When bismuth nickel gallium oxide (BiNi2GaO6) [No. 146] (-2.4% biaxial strain in the (11-20) plane) is calculated with HSEsol (remark: doubtful: the cell isn't fully relaxed), the volume is 10.0 Å3/atom.
We ran DFT-HSE06 on molybdenum boride (MoB3) [No. 166] and found that its volume is 9.0 Å3/atom.
When MnAs2O6 [No. 162] is calculated with r2SCAN+U, the volume is 10.5 Å3/atom.
We ran LAK on the Mg-Nb-Pd compound MgNbPd6 [No. 123] and found that its volume is 16.3 Å3/atom.
We ran PET-MAD-S 1.6 (machine-learned potential) on ordered AcLuTe2.5S0.5 [No. 8] (-2.4% biaxial strain in the (010) plane) and found that its volume is 31.8 Å3/atom.
We ran DFT-r2SCAN on Si2CSn [No. 42] (-3% biaxial strain in the (010) plane) and found that its volume is 17.9 Å3/atom.
When AuGa4AlSb6 [P3m1] is calculated with DFT-r2SCAN, the volume is 29.0 Å3/atom.
We ran DFT-HSE06 on K5AuO2Te [P4/mmm] and found that its volume is 30.1 Å3/atom.
As measured, Mn(BF4)2 (Pnma) has a volume of 11.58 Å³/atom (diffraction). We ran r2SCAN+U on Mn(BF4)2 [No. 62] and found that its volume is 11.5 Å3/atom.
We ran PET-MAD-S 1.6 (machine-learned potential) on NbV2Ge [Ama2] and found that its volume is 14.6 Å3/atom.
When NaGe3SbTe5 [No. 160] is calculated with r2SCAN+rVV10, the volume is 28.4 Å3/atom.
Experimentally, BrF3 (Cmc21) has a volume of 16.07 Å³/atom (diffraction). When BrF3 [No. 36] is calculated with HSE06+D3, the volume is 16.8 Å3/atom.